Simulation summary

## PbSWO6 in P3, on the lattice of BaSWO6
GGA-PBEsol results
remark: without LO-TO splitting
top optical phonon: 963 cm-1

## CdSe in P42/mnm
GGA-PBEsol results
remark: without LO-TO splitting
top optical phonon: 196 cm-1

## C1 Si4 in C2/m, No. 12
PET-OMAD-S (machine-learned potential) results
remark: without LO-TO splitting
top optical phonon: 717 cm-1

## zinc blende MgSe in F4̄3m, No. 216, (111) plane strained biaxially by +1.2%
r2SCAN+D3(BJ) results
remark: without LO-TO splitting
top optical phonon: 274 cm-1

## MgGeO3 in P21/m, +1.2% biaxial strain in the (001) plane
HSE06+D3 results
remark: without LO-TO splitting
top optical phonon: 872 cm-1
experiment: unstrained MgGeO3 (R-3): highest zone-centre phonon = 719 cm⁻¹ (powder, 293 K, Raman spectroscopy)

## Cl1 I3 Ti1 in P6₃mc, No. 186, under 1.5 GPa
HSE06+D3 results
remark: without LO-TO splitting
top optical phonon: 473 cm-1

## Li2InGaO4 in I-4, at 12 GPa
r²SCAN results
remark: without LO-TO splitting
top optical phonon: 705 cm-1

## Fe1 Nb1 Ta1 in Imma, No. 74
GGA-PBEsol results
remark: without LO-TO splitting
top optical phonon: 348 cm-1

## C₄H₁₀F₄GeS₂ in P2₁/c, No. 14, under 6 GPa
HSE06+D3(BJ) results
remark: without LO-TO splitting
top optical phonon: 3259 cm-1

## Pt3Pd2Cu in P-3m1
MACE-MPA-0 (machine-learned potential) results
remark: without LO-TO splitting
top optical phonon: 220 cm-1

## Bi2 Mg1 O6 in P3̄1m, No. 162
SevenNet-0 (machine-learned potential) results
remark: without LO-TO splitting
top optical phonon: 525 cm-1

## Ga1 P1 S1 Se3 in P1, No. 1, (001) plane strained biaxially by +0.5%
GGA-PBEsol results
remark: without LO-TO splitting
top optical phonon: 501 cm-1

## Gd2 O7 Ti2 in Cmc2₁, No. 36
r²SCAN results
remark: without LO-TO splitting
top optical phonon: 877 cm-1

## Ga2 O4 Sr1 in P2₁/m, No. 11, in the SrIn₂O₄ lattice
GGA-PBEsol results
remark: without LO-TO splitting
top optical phonon: 517 cm-1

## RbTlO2 in R-3m
r²SCAN results
remark: without LO-TO splitting
top optical phonon: 425 cm-1

## Ga3 In1 P1 Sb3 in P3m1, No. 156
rVV10+SOC results
remark: without LO-TO splitting
top optical phonon: 312 cm-1

## Cu1 F6 Ta1 in R3̄, No. 148
r²SCAN results
remark: without LO-TO splitting
top optical phonon: 644 cm-1

## MgBi4O8 in P-1, -1% biaxial strain in the (001) plane
PET-OMAD-S+D3(BJ) (machine-learned potential) results
remark: without LO-TO splitting
top optical phonon: 557 cm-1

## C2 Co4 Cu1 Fe1 Sc2 in I4/mmm, No. 139
r²SCAN results
remark: without LO-TO splitting
top optical phonon: 706 cm-1

## Ca6 O17 P4 Sr1 in R3̄m, No. 166
r²SCAN results
remark: has imaginary modes; without LO-TO splitting
top optical phonon: 1097 cm-1

## Cd2 Hg1 Se2 Te1 in Imm2, No. 44
PET-OMAD-S (machine-learned potential) results
remark: without LO-TO splitting
top optical phonon: 177 cm-1

## Br3 Ca1 I1 K2 in Cm, No. 8, +2% axial strain in the [010] direction
GGA-PBEsol results
remark: without LO-TO splitting
top optical phonon: 200 cm-1

## Co1 La1 Pd1 Sb2 in P4/nmm, No. 129
SevenNet-0 (machine-learned potential) results
remark: without LO-TO splitting
top optical phonon: 233 cm-1

## La3 Ni1 in Pnma, No. 62
r²SCAN results
remark: without LO-TO splitting
top optical phonon: 134 cm-1

## Cs5 F2 H3 in C2/m, No. 12, under biaxial strain of +2.4% in the (001) plane, other dimensions fixed
GGA-PBEsol results
remark: without LO-TO splitting
top optical phonon: 621 cm-1

## C12H12N2O6 in P-1
r2SCAN+rVV10 results
remark: without LO-TO splitting
top optical phonon: 3239 cm-1

## La2 O3 in R3̄c, No. 167
r²SCAN results
remark: without LO-TO splitting
top optical phonon: 514 cm-1
experiment: La2 O3 (P-3m1): highest zone-centre phonon = 408 cm⁻¹ (single crystal, Raman spectroscopy)

## In4AlSb5 in I-4m2
GGA-PBEsol results
remark: without LO-TO splitting
top optical phonon: 299 cm-1

## TiRh3B in Pm-3m
GGA-PBEsol results
remark: without LO-TO splitting
top optical phonon: 636 cm-1

## Ge1 Ir1 Ru3 Si3 in R3, No. 146
GGA-PBEsol results
remark: without LO-TO splitting
top optical phonon: 429 cm-1

## Er3 Pr1 S6 in P2₁/m, No. 11
r²SCAN results
remark: without LO-TO splitting
top optical phonon: 347 cm-1

## Cd2 Mn1 S3 in P6₃mc, No. 186, (112̄0) plane strained biaxially by +1%
GGA-PBEsol results
remark: not the ground state; without LO-TO splitting
top optical phonon: 319 cm-1